Simulation summary

compound, symmetry, case, theory, remark, result, observed
Ca2BN2H, Pnma, -, r2SCAN meta-GGA, -, shear modulus μ 26.5 GPa; Young modulus 70.9 GPa; Poisson's ratio 0.34; D_calc 2.39 g/cm³; K 72.1 GPa; universal anisotropy index A^U 1.7, "density = 2.365 g/cm³ (orthorhombic, calculated from X-ray cell)"
Ba2SrMoO6, C2/m, electrons as charge carriers, HSE06+SOC, -, thermoelectric power (TEP) at 900 K with doping of 1e+18 per cubic centimetre -727 μV K⁻¹; thermoelectric power (TEP) at 900 K with doping of 1e+19 per cubic centimetre -529 μV K⁻¹; thermoelectric power (TEP) at 900 K with doping of 1e+20 per cubic centimetre -333 μV K⁻¹; thermoelectric power (TEP) at 900 K with doping of 1e+21 per cubic centimetre -149 μV K⁻¹, -
MnFe, Pm-3m, -, r2SCAN meta-GGA, doubtful: it includes the strain energy of another functional's geometry, formation energy 0.3 eV per atom, -
CsAgHgSe2, Cmme, -, r²SCAN+rVV10, -, mean atoms-in-molecules (AIM) basin volume for Cs 37.8 Å^3; mean atoms-in-molecules (AIM) basin volume for Ag 24.8 Å^3; mean atoms-in-molecules (AIM) basin volume for Hg 24.0 Å^3; mean atoms-in-molecules (AIM) basin volume for Se 32.7 Å^3, -
C2/m TaSb2(20-1) grown on P4/nmm PbClF(001), -, -, r²SCAN+rVV10, this method failed a lab check: work of separation, work per unit area to separate the interface into two free surfaces 0.260 J/m^2, -
Ca2Ir3PtSn4, P-4m2, -, r2SCAN meta-GGA, -, ε_2^inter(0.5 eV) 81; ε_2^inter(0.75 eV) 54; ε_2^inter(1 eV) 44; ε_2^inter(1.25 eV) 34; ε_2^inter(1.5 eV) 26; ε_2^inter(2 eV) 12, -
Y4Mg3Ir2, P2/m, -, r2SCAN meta-GGA, -, ε_2^inter(0.5 eV) 75; ε_2^inter(0.75 eV) 52; ε_2^inter(1 eV) 30; ε_2^inter(1.25 eV) 23; ε_2^inter(1.5 eV) 20; ε_2^inter(2 eV) 17, -
La4Pt2Au5, P2/m, -, r2SCAN meta-GGA, -, DOS at E_F with SOC 0.64 per eV per atom, -
tetragonal Sr2NiWO6, -, -, r2SCAN meta-GGA, -, "maximum local magnetic moment 1.66 μB; saturation magnetisation μ_0M_s 0.00 T; lowest energy among non-FM spin configurations, referenced to FM -23 meV per magnetic atom", "ordered moment = 1.9 μB (tetragonal B-site ordered double perovskite, for Ni, 1.5 K, neutron powder diffraction)"
LiBC, P-6m2, -, DFT-LDA, -, formation energy -0.4 eV per atom, -
alpha-Pt2Si, -, applied [110]–[001] shear of +1.8%, optB88-vdW, -, softest optical mode frequency at q = 0 (negative if unstable) 120.1 cm⁻¹, -
CsTlGeO4, P21/m, -, r2SCAN meta-GGA, -, energy above the hull (EAH) 50 meV/atom; E_coh 4.03 eV per atom; D_calc 6.14 g/cm³; spin-orbit-corrected formation energy per atom -1.446 eV per atom, -
ZnAs2F12, P-1, at a pressure of 4.5 GPa, r²SCAN+D3(BJ), doubtful, orientationally averaged effective hole mass (harmonic average) 3.645 mₑ, -
SnH4, C2/c, -, r²SCAN+SOC, -, valence-band spin splitting 0.00 meV; α (VB spin splitting) 0.00 eV Å; magnitude of the conduction-band spin splitting 0.00 meV; k-linear conduction-band spin-splitting coefficient 0.00 eV Å, -
Zr5Co2Ni, I4/mcm, -, r2SCAN meta-GGA, -, net magnetization 0.0 μB/atom, -
F-43m AlP(110)/F-43m ZnS(110) heterostructure, -, -, r²SCAN+rVV10 with HSE06 band edges, this method missed its lab check, barrier height for electrons going from ZnS to AlP -0.41 eV, -